monoclinic SmMoO₄Cl (C2/m) | HSE06 (remark: 4f levels left out) | calculated least direct gap 4.29 eV
monoclinic C₂₀H₁₅AuN₂Sn (C2/c) | HSE06 | calculated least direct gap 4.88 eV | calculated band gap with spin-orbit coupling 4.77 eV | calculated least direct gap with spin-orbit coupling 4.80 eV
monoclinic RbVS₂ (C2/c) | HSE06 | calculated least direct gap 2.02 eV
hexagonal K₃Nb₃Si₂O₁₃ (P6̄2c) | r2SCAN | calculated least direct gap 2.76 eV
triclinic TmPtScO₅ (P1̄) | r2SCAN (remark: 4f levels left out) | calculated least direct gap 2.25 eV
monoclinic Ba₂BiTaS₆ (C2/m) | r2SCAN+rVV10 | calculated least direct gap 1.32 eV | calculated band gap with spin-orbit coupling 0.85 eV
monoclinic Sr₂YPuO₆ (P2₁/c) | r2SCAN+U | calculated least direct gap 2.02 eV | calculated band gap with spin-orbit coupling 2.01 eV
monoclinic Li₆NiCo(CO₃)₂(PO₄)₂ (Pm) | HSE06 | calculated least direct gap 4.92 eV
orthorhombic SrAg₂SnSe₄ (I222) | HSE06 | calculated least direct gap 1.02 eV | calculated band gap with spin-orbit coupling 0.61 eV
tetragonal CaNd₂S₂F₄ (I4/mmm) | HSE06 (remark: 4f levels left out) | calculated least direct gap 2.53 eV
β-Li₂BeSiO₄ | HSE06 | calculated least direct gap 8.32 eV
Na2In2Se3S (C2) | r2SCAN+rVV10 | calculated least direct gap 2.02 eV; vs experimental value: NaInS0.5Se1.5 (alloy, R-3m): band gap 2.48 eV (optical reflectance)
orthorhombic K₂ZnSi₂O₆ (C222₁) | HSE06 | calculated least direct gap 5.90 eV | calculated band gap with spin-orbit coupling 5.90 eV
orthorhombic Ag₂S (Cmcm) | HSE06 | calculated least direct gap 2.25 eV; vs experimental value: Ag2S (P21/c): band gap 1.14 eV
monoclinic ZrS₃ (P2₁/m) | HSE06 | calculated least direct gap 2.06 eV | calculated band gap with spin-orbit coupling 1.92 eV; vs experimental value: smallest direct gap 2.57 eV (ZrSe3 type, single crystal, E perpendicular to b, optical absorption), optical gap 2.08 eV (ZrSe3 type, single crystal, indirect exciton gap, E perpendicular to b, optical absorption)
monoclinic Li₄CrMoO₆ (C2) | HSE06 | calculated least direct gap 2.07 eV
CaCr2Se4 (P2/m) | HSE06 | calculated least direct gap 1.67 eV | calculated band gap with spin-orbit coupling 0.92 eV
trigonal K₃ZnNi₂F₉ (P3̄m1) | HSE06 | calculated least direct gap 6.33 eV
monoclinic Yb₅Ru₂O₁₂ (C2/m) | HSE06 | calculated least direct gap 2.13 eV
rhombohedral CsBe₂UF₈ (R32) | HSE06 | calculated least direct gap 3.50 eV
trigonal CrWMoO₆ (P3̄1c) | HSE06 | calculated least direct gap 2.01 eV
KFe3(SO4)2(OH)6 (R-3m) | HSE06 | calculated least direct gap 3.49 eV
chalcopyrite LiInTe₂ (I4̄2d), on the r2SCAN+rVV10 structure | HISS | calculated least direct gap 2.62 eV; vs experimental value: band gap 1.46 eV (chalcopyrite)
monoclinic ordered Ba₁.₅Sr₀.₅NF (Cm) | r2SCAN | calculated least direct gap 1.47 eV